Table 5. First ionization energy of some elements
Element	IE (eV)
phosphorus	10.49
sulfur	10.36
chlorine	12.97
argon	15.76
potassium	4.34
calcium	6.11